{"compound": "tetragonal LuBi₂O₄Br", "space_group": "P4/mmm, No. 123", "method": "r2SCAN", "density-of-states mass of conduction electrons [m_0]": 0.28, "300 K effective density of conduction-band states NC [cm^-3]": 3.6e+18, "gap to the next-higher conduction band [eV]": 2.05, "effective mass of a hole (m*h) [m_0]": 1.0, "mdh* [m_0]": 2.2, "300 K effective density of valence-band states NV [cm^-3]": 8.4e+19}
{"compound": "monoclinic GeN₂Br₂", "space_group": "C2/m, No. 12", "method": "r2SCAN+rVV10", "b-axis electron effective mass [m_0]": 0.31, "electron effective mass along [100] [m_0]": 0.31, "out-of-plane (⊥ ab) electron effective mass m* [m_0]": 23}
{"compound": "tetragonal YCuGa₂Al", "space_group": "I-4m2, No. 119", "method": "r2SCAN", "interband ε2 at 3 eV": 14, "interband ε2 at 5 eV": 9.4}
{"compound": "hexagonal Ti₂RhAl₃", "space_group": "P6₃/mmc, No. 194", "method": "r2SCAN", "ωp [eV]": 2.49, "Fermi velocity vF (rms) [×10⁵ m/s]": 2.92, "λ × ρ0 [×10⁻¹⁶ Ω m²]": 25.4, "lowest Drude plasma frequency [eV]": 2.23, "maximum plasma energy ħω_p [eV]": 2.95, "best-axis ρλ [×10⁻¹⁶ Ω m²]": 19.1}
{"compound": "triclinic Sn₂HfGe₃Se₁₂", "space_group": "P1, No. 1", "method": "MACE-MPA-0 (machine-learned potential)", "bulk elastic modulus [GPa]": 10}
{"compound": "orthorhombic HfFe₄Si₂", "space_group": "Pnnm, No. 58", "method": "r2SCAN", "bandgap calculated with spin–orbit coupling (SOC) [eV]": 0.00}
{"compound": "RbCsTe", "space_group": "P4/nmm", "method": "HSE06", "ΔEf [eV per atom]": -1.04}
{"compound": "monoclinic Sc₄Mo₂Ga₃C₃", "space_group": "C2/c, No. 15", "method": "r2SCAN", "electric field gradient Vzz at Mo [×10²¹ V/m²]": 5.60, "ηQ(Mo)": 0.72, "unsigned quadrupole coupling constant (QCC) of Mo [MHz]": 2.98, "highest nuclear quadrupole resonance frequency of molybdenum [MHz]": 0.825}
{"compound": "orthorhombic scandium niobate", "space_group": "Cmcm, No. 63", "experiment": "ScNbO4 (P2/c): optical gap = 4.8 eV (from a fit with excitons, not a Tauc plot, at room temperature, by diffuse reflectance, on a powder)", "method": "G0W0 with spin-orbit coupling", "calculated bandgap [eV]": 4.12}
{"compound": "trigonal bismuth triiodide", "space_group": "P-31m, No. 162", "system": "Cu interstitial defect", "method": "HSE06", "charge-state transition level (2+/+) referenced to the VBM [eV]": 0.46, "charge-state transition level (2+/+) under the CBM [eV]": 2.42, "charge-state transition level (+/0) referenced to the VBM [eV]": 2.38, "charge-state transition level (+/0) under the CBM [eV]": 0.50, "charge-state transition level (0/−) referenced to the VBM [eV]": 2.54, "charge-state transition level (0/−) under the CBM [eV]": 0.34}
{"compound": "rhombohedral Bi₄Te₃S₃", "space_group": "R3m, No. 160", "method": "r2SCAN+rVV10", "bulk elastic modulus [GPa]": 33}
{"compound": "tetragonal Hf₂Ge", "space_group": "I4/mcm, No. 140", "system": "+0.5% uniaxial strain along [110]", "method": "PBEsol", "N(E) within ~0.2 eV of EF [states/eV per atom]": 0.385, "strain energy Es [meV/atom]": 0.327, "uniaxial stress (+ tensile, − compressive) [GPa]": 1.081}
{"compound": "rhombohedral Y₂MnRu₃", "space_group": "R-3m, No. 166", "method": "r2SCAN", "Bader partial charge averaged over Y sites [e]": 1.56, "Bader partial charge averaged over Mn sites [e]": 0.15, "Bader partial charge averaged over Ru sites [e]": -1.09}
{"compound": "MgZrRu4", "space_group": "F-43m", "system": "+2% biaxial strain in the (001) plane", "method": "PBEsol", "lowest optical-branch frequency at the BZ center (negative for an imaginary mode) [cm^-1]": 77.53}
{"compound": "I4/mmm Ba2ZrO4(001) on Pbam PbZrO3(001)", "method": "r2SCAN+rVV10", "W_sep [J m⁻²]": 2.75, "shortest nearest-neighbour distance across the interface [Å]": 2.10, "interfacial dipole [eV]": -1.67}
{"compound": "tetragonal La₂NiGa₁₀", "space_group": "I4/mmm, No. 139", "method": "r2SCAN", "ωp [eV]": 3.38, "Fermi velocity vF (rms) [×10⁵ m/s]": 6.13, "λ × ρ0 [×10⁻¹⁶ Ω m²]": 29.5, "lowest Drude plasma frequency [eV]": 2.04, "maximum plasma energy ħω_p [eV]": 3.88, "best-axis ρλ [×10⁻¹⁶ Ω m²]": 23.3}
{"compound": "rhombohedral Nb₄SiSe₈", "space_group": "R3m, No. 160", "method": "r2SCAN", "vibrational Helmholtz free energy at 50 K [meV/atom]": 34, "vibrational Helmholtz free energy at 100 K [meV/atom]": 30, "vibrational Helmholtz free energy at 200 K [meV/atom]": 13, "vibrational Helmholtz free energy at 298 K [meV/atom]": -15, "vibrational Helmholtz free energy at 600 K [meV/atom]": -144, "vibrational Helmholtz free energy at 1000 K [meV/atom]": -373}
{"compound": "TmMgGa", "space_group": "P-62m", "system": "(0001) surface, ending in Tm3Ga over Mg3Ga2 and, on the other side, ending in Mg3Ga2 over Tm3Ga", "method": "r2SCAN", "average surface energy of the two slab faces [J m⁻²]": 1.47, "average isotropic surface stress (positive = tensile) [N/m]": 0.0}
{"compound": "orthorhombic K₂Ag₂HfS₄", "space_group": "C222, No. 21", "method": "r2SCAN+rVV10", "volume [Å3/atom]": 25.7}
{"compound": "GaN with an a-La₀.₇P₀.₃O₁.₈ overlayer", "method": "r2SCAN with hybrid band edges", "remark": "a learned potential made the glass", "ΔEv (barrier for holes from the semiconductor into the insulator) [eV]": 0.483}
{"compound": "TaIr₃(100) grown on RbNdS₂(10-14)", "method": "r2SCAN+rVV10", "remark": "this method failed a lab check: work of separation", "W_sep [J m⁻²]": 1.59}
{"compound": "AgCuHgGeTe4", "space_group": "I-4", "system": "interstitial N", "method": "r2SCAN, against HSE06's band edges", "donor ionization energy ΔED from the conduction band edge [eV]": 0.09, "deepest defect energy level (above the VBM or below the CBM, whichever is closer) [eV]": 0.09}
{"compound": "SnS2", "space_group": "Fd-3m", "system": "interstitial S, in the growth that favours it most", "method": "r2SCAN with HSE06 band edges", "remark": "further charges may be stable", "defect formation energy at mid-gap [eV]": 1.26}
{"compound": "tetragonal CuAgHgSnS₄", "space_group": "I-4, No. 82", "system": "+1.5% biaxial strain in the (001) plane", "method": "PET-MAD-S 1.6 (machine-learned potential)", "strain energy Es [meV/atom]": 1.630, "average in-plane stress (tensile positive) [GPa]": 0.762}
{"compound": "rhombohedral Ni₆PdPt₁₂", "space_group": "R-3, No. 148", "method": "r2SCAN", "average QTAIM atomic volume of Ni [Å^3]": 10.2, "average QTAIM atomic volume of Pd [Å^3]": 13.3, "average QTAIM atomic volume of Pt [Å^3]": 16.1}
{"compound": "triclinic RbSbH₂Cl₈", "space_group": "P-1, No. 2", "method": "HSE06", "calculated minimum direct band gap [eV]": 3.59, "bandgap calculated with spin–orbit coupling (SOC) [eV]": 3.39, "calculated Eg^dir (with SOC) [eV]": 3.58}
{"compound": "(110)-oriented tetragonal V₄Zn₅ surface", "space_group": "I4/mmm, No. 139", "system": "terminated by half a plane of Zn, with V₂Zn beneath", "method": "r2SCAN", "specific surface energy [J m⁻²]": 1.79}
{"compound": "tetragonal Zr₂NbZn", "space_group": "P4/mmm, No. 123", "method": "r2SCAN", "volume [Å3/atom]": 19.4}
{"compound": "K2B2S5", "space_group": "Pnma", "method": "r2SCAN+rVV10", "electric field gradient Vzz at K [×10²¹ V/m²]": -1.83, "ηQ(K)": 0.39, "unsigned quadrupole coupling constant (QCC) of K [MHz]": 2.66, "highest nuclear quadrupole resonance frequency of potassium [MHz]": 1.36}
{"compound": "trigonal silver hexafluorotitanate", "space_group": "P-31m, No. 162", "method": "PBEsol", "electron effective mass [m_0]": 0.71}
{"compound": "tetragonal Cu₂MgSiTe₄", "space_group": "I-42m, No. 121", "system": "self-trapped hole (STH)", "method": "r2SCAN+rVV10", "remark": "no self-trapped carrier was found", "trapping energy [eV]": 0.00}
{"compound": "orthorhombic Y₄IrAl₃", "space_group": "Pmm2, No. 25", "method": "r2SCAN", "magnetic moment per atom [μB per atom]": 0.06}